When CdSe (P63mc) is measured, the band gap is 1.7 eV (hexagonal). wurtzite CdSe was studied in r2SCAN+rVV10, where its computed energy band gap equals 1.05 eV. BaSrNbO4 (space group I4mm, No. 107) was studied in r2SCAN, where its computed energy band gap equals 0.00 eV. MnHfCl6 (space group R-3, No. 148) was studied in HSE06, where its computed energy band gap equals 4.52 eV. Within HSE06, Hf2GeO5 (space group P21/c, No. 14) is found to have a computed energy band gap of 3.57 eV. Within HSE06, Li3FeV(PO4)2(OH)2 (space group P1, No. 1) is found to have a computed energy band gap of 2.18 eV. Bi3Sb3S2Te7 (space group P1, No. 1) was studied in HSE06+D3, where its computed energy band gap equals 1.11 eV. Within r2SCAN+rVV10, Ba3AuI5 (space group Pnma, No. 62) is found to have a computed energy band gap of 1.90 eV. BrF3 (space group Cmc21) was studied in HSE06+D3, where its computed energy band gap equals 4.30 eV. Within DD-r2SCANH, RbMg4PAs2 (space group P4/mmm, No. 123) is found to have a computed energy band gap of 2.16 eV. Ag2BO2F (space group Cmcm, No. 63) was studied in r2SCAN, where its computed energy band gap equals 1.52 eV. Within r2SCAN, OsSe2 (space group Pa-3) is found to have a computed energy band gap of 0.00 eV. FrFeP (space group C2/m, No. 12) was studied in HSE06, where its computed energy band gap equals 0.00 eV. Li2CeAlH8 (space group P-1) was studied in HSE06, where its computed energy band gap equals 2.40 eV. Within r2SCAN, Ca2Mg6Zn (space group C2/m) is found to have a computed energy band gap of 0.00 eV. Within r2SCAN, LaCoAl3 (space group Pnma, No. 62) is found to have a computed energy band gap of 0.00 eV. Within r2SCAN, CaYMgAl (space group P4mm) is found to have a computed energy band gap of 0.00 eV. Within HSE06, YAgCr2O8 (space group I-4m2, No. 119) is found to have a computed energy band gap of 2.36 eV. Within HSE06, Cr2Ti3Sn(PO4)6 (space group P1, No. 1) is found to have a computed energy band gap of 1.56 eV. Cs2SnHgCl6 (space group R-3) (on the lattice of Cs2SnHgBr6) was studied in HSE06, where its computed energy band gap equals 1.30 eV. La2PdCu4Ge3 (space group P-4m2) was studied in HSE06, where its computed energy band gap equals 0.00 eV. MgZn3Al (space group P21/m, No. 11) was studied in r2SCAN, where its computed energy band gap equals 0.00 eV. La3Mg4Sb5O21 (space group P1, No. 1) was studied in HSE06, where its computed energy band gap equals 3.51 eV. natalyite (NaVSi2O6) was studied in HSE06, where its computed energy band gap equals 3.36 eV. As measured, Sr2ZnTeO6 (C2/m) has a band gap of 4.14 eV (powder, 298 K, diffuse reflectance). Within HSE06, double perovskite Sr2ZnTeO6 (space group I4/m, No. 87) is found to have a computed energy band gap of 3.46 eV.